Simulation summary

crystal & space group & case & experiment & functional & remark & calculated energy gap [eV] \\
\hline
NiTi2Ge2 & P2_1/m, #11 & - & - & DFT-r2SCAN & - & 0.00 \\
NbZr2Mg3N6 & C2/m, #12 & - & - & DFT-r2SCAN & - & 0.00 \\
LuFrSe2 & - & (11-20) film, ~8 Å thick, indexed on the ordered crystal's axes, outermost Fr replaced by Tl & - & BEEF-vdW & - & 1.49 \\
thiospinel Rh2CuS4 & - & - & band gap 0 eV (a metal, no gap) & DFT-HSE06 & - & 0.00 \\
MgMn2(PO4)2 & Amm2 & - & - & DFT-HSE06 & - & 4.71 \\
MgCd2Zn2O5 & Imm2 & - & - & DFT (LDA) & - & 0.36 \\
CaC2 & I4/mmm, #139 & +4.5% equibiaxial strain in (001), other strain components zero & - & B3LYP & - & 3.52 \\
ZnHgBe2Te4 & P3m1, #156 & - & - & HISS+SOC & - & 1.53 \\
SnCrF4 & C2/c, #15 & - & - & DFT-HSE06 & - & 2.98 \\
C20H18Cl4N8Pd2 & P-1 & - & - & r²SCAN+rVV10 & - & 2.58 \\
NaCs2SiSe & P-42m, #111 & - & - & DFT-HSE06 & - & 1.91 \\
Ag5La4Sb7 & I-42m, #121 & - & - & r²SCAN+rVV10 & - & 0.00 \\
Y5SiTe5 & C2/m, #12 & - & - & r²SCAN+rVV10 & - & 0.00 \\
GaTl2Cl9 & C222_1, #20 & - & - & r²SCAN+rVV10 & - & 1.55 \\
RaPbTeO6 & P312 & - & - & DFT-HSE06 & - & 3.20 \\
AuBa2P & R-3m, #166 & - & - & DFT-HSE06 & - & 1.16 \\
CoMn3 & Cmcm, #63 & - & - & DFT-r2SCAN & - & 0.00 \\
Au3DySm2Sb4 & I-42d, #122 & - & - & DFT-r2SCAN & 4f levels left out & 0.74 \\
Ni5Sb & Cmmm & - & - & r²SCAN-L & - & 0.00 \\
C16H16N2O4Zn & P2/c & - & - & DFT-HSE06 & - & 3.60 \\
Ni2PdAsTe & P21/m & - & - & DFT-r2SCAN & - & 0.00 \\
PtFeO2 & R-3m, #166 & - & - & r²SCANh & - & 0.00 \\
La2O2S & P6_3/mmc, #194 & - & - & DFT-HSE06 & - & 3.90 \\
KCaPmBr6 & P-31c & - & - & DFT-HSE06 & 4f levels left out & 5.48 \\
AlNaSiO4 & P2_13, #198 & - & - & DD-RSH-CAM & - & 9.64 \\
CaNi2B2 & C2/c & - & - & DFT-HSE06 & - & 0.00 \\
ScNdO3 & Pnma, #62 & geometry optimized with r2SCAN & ScNdO3 (Pnma): optical gap 5.52 eV (extrapolated as a direct edge, at an unstated temperature, by spectroscopic ellipsometry, on a film) & LC-ωPBE & 4f levels left out & 11.71 \\
Al4InCuO8 & F-43m, #216 & - & - & PBEsol+D3(BJ) & - & 0.00 \\
VTiS2 & Pmma, #51 & - & - & DFT-HSE06 & - & 0.73 \\
PbSb2O6-type CaSb2O6 & P-31m, #162 & - & band gap 3.6 eV (layered structure) & r²SCANh & - & 4.68 \\
Fe2VTi3 & P4/mmm, #123 & - & - & DFT-r2SCAN & - & 0.00 \\
RbCsSe & P4/nmm, #129 & - & - & DFT-HSE06 & - & 2.66 \\